Calculated properties

Formula & Space group & Functional & Remark & E$_f$ [eV atom⁻¹] & experimental value \\
\hline
zinc-blende beryllium oxide & - & r2SCAN & - & -3.0 & BeO (P63mc): formation enthalpy = -609.4 kJ/mol (298 K, Kubaschewski thermochemical tables) \\
Ti4NiAg & P4/mmm & r2SCAN & - & -0.2 & - \\
Ti2MnRu & Fm-3m & r2SCAN & - & -0.5 & - \\
LaHfO2(AsO4) & P-1 & r²SCAN+rVV10 & - & -2.9 & - \\
AgTl2TaO4 & Cm & LDA & doubtful: it includes the strain energy of another functional's geometry & -1.6 & - \\
Cu2Sn3 & P-3m1 & HSE06 & - & 0.1 & - \\
monoclinic ordered PtS$_{1.25}$Te$_{0.75}$ & Pm & MS-PBEl & doubtful: it includes the strain energy of another functional's geometry & -0.3 & - \\
tetragonal Y$_6$Pd$_2$LiZn$_3$ & I4mm & GAM & - & -0.3 & - \\
hexagonal Y$_2$ZnAl$_3$ & P6$_3$/mmc & r2SCAN & - & -0.5 & - \\
orthorhombic Y$_2$WN$_4$ & Pnma & r2SCAN & - & -1.5 & - \\
orthorhombic ordered W$_{0.25}$Mo$_{0.75}$C & Pmm2 & r2SCAN & - & -0.2 & - \\
HfZrVTe2 & I4mm & r²SCAN+D4 & - & -0.7 & - \\